{"formula": "RuIr", "sg": "P4/nmm", "xc": "r2SCAN", "bulk modulus [GPa]": 359}
{"formula": "CoCuAl3", "sg": "P3m1", "xc": "r2SCAN", "bulk modulus [GPa]": 136}
{"formula": "BaY2O2", "sg": "I4/mmm", "xc": "PBEsol", "bulk modulus [GPa]": 35}
{"formula": "Y2Cu2In", "sg": "Cmmm", "xc": "r2SCAN", "bulk modulus [GPa]": 75}
{"formula": "Ca2Pd2Ge", "sg": "Fdd2", "xc": "r2SCAN", "bulk modulus [GPa]": 66}
{"formula": "LaMoSbO6", "sg": "P-1", "xc": "r2SCAN", "bulk modulus [GPa]": 84}
{"formula": "ZnAl4As4Te", "sg": "R3m", "case": "with the lattice vectors of ZnAl4As4Se", "xc": "HSE06", "bulk modulus [GPa]": 83}
{"formula": "Fe5GeSi4", "sg": "P2_12_12_1", "xc": "r2SCAN", "bulk modulus [GPa]": 186}
{"formula": "LaLu2Ga2", "sg": "I4/mmm", "xc": "PET-OMat-S (machine-learned potential)", "bulk modulus [GPa]": 54}
{"formula": "Sr2PdAl3", "sg": "P63/mmc", "xc": "r2SCAN", "bulk modulus [GPa]": 56}
{"formula": "MnV2O5", "sg": "C2/c", "xc": "r²SCAN+U", "bulk modulus [GPa]": 124}
{"formula": "BaAu4Zn6", "sg": "P-6m2", "xc": "r2SCAN", "bulk modulus [GPa]": 89}
{"formula": "NiSn6Bi", "sg": "C2/m", "xc": "PBEsol", "bulk modulus [GPa]": 51}
{"formula": "Y5Al", "sg": "C2/m", "xc": "r2SCAN", "bulk modulus [GPa]": 45}
{"formula": "La3Si", "sg": "Cmcm", "xc": "r2SCAN", "bulk modulus [GPa]": 34}
{"formula": "Er3Au3Sb4", "sg": "I-43d", "xc": "r2SCAN", "bulk modulus [GPa]": 90}
{"formula": "buetschliite (K2Ca(CO3)2)", "xc": "optB86b-vdW, Reuss's bound, as under hydrostatic pressure", "bulk modulus [GPa]": 48, "experiment": "bulk modulus = 48.8 GPa (single crystal, 298 K, single-crystal synchrotron XRD in helium to 6 GPa)"}
{"formula": "Cd2InBiO6", "sg": "R3", "xc": "PBE0+SOC", "bulk modulus [GPa]": 152}
{"formula": "potassium tetrafluoroferrate(III)", "sg": "Cmcm", "xc": "r²SCAN+U", "bulk modulus [GPa]": 50}
{"formula": "Ag2ZnBr2I2", "sg": "P1", "xc": "PET-OMat-S (machine-learned potential)", "bulk modulus [GPa]": 13}
{"formula": "FeAg", "sg": "P4/mmm", "xc": "r2SCAN", "bulk modulus [GPa]": 128}
{"formula": "Cu3ScO6", "sg": "C2/m", "xc": "r2SCAN", "bulk modulus [GPa]": 89}
{"formula": "SrLaMnNbO6", "sg": "Pc", "xc": "r2SCAN", "bulk modulus [GPa]": 147}
{"formula": "In2AlN3", "sg": "Cmc2_1", "xc": "PBEsol", "bulk modulus [GPa]": 156}